Simulation summary

compound & space group & system & functional & remark & result & experiment \\
\hline
Ga$_2$Au$_2$Ni$_3$ & No. 12 & on the lattice of Pd3Au2Ga2 & r2SCAN & - & compression modulus 64 GPa & - \\
ordered Li$_2$S$_{0.5}$Se$_{0.5}$ & No. 123 & - & vdW-DF2 & doubtful: it includes the strain energy of another functional's geometry & ΔH$_f$ -1.50 eV/atom & - \\
Al$_3$N$_2$As & No. 156 & - & PET-OMAD-S (machine-learned potential) & without LO-TO splitting & highest-frequency Γ mode without LO–TO splitting 684 cm-1 & - \\
MoS2 & P-6m2 & - & r2SCAN+rVV10 & - & DOS effective mass m$_d$* of the conduction band 3.2 m_0; effective conduction band density of states (300 K) 1.4e+20 cm⁻³; gap to the next-higher conduction band 0.65 eV; hole effective mass m$_h$* 1.0 m_0; valence band DOS mass 1.0 m_0; effective density of states for holes at T = 300 K 2.7e+19 cm⁻³ & MoS2 (2H, P63/mmc): hole mass 0.8 m_e (in the basal plane, 20 K, ARPES) \\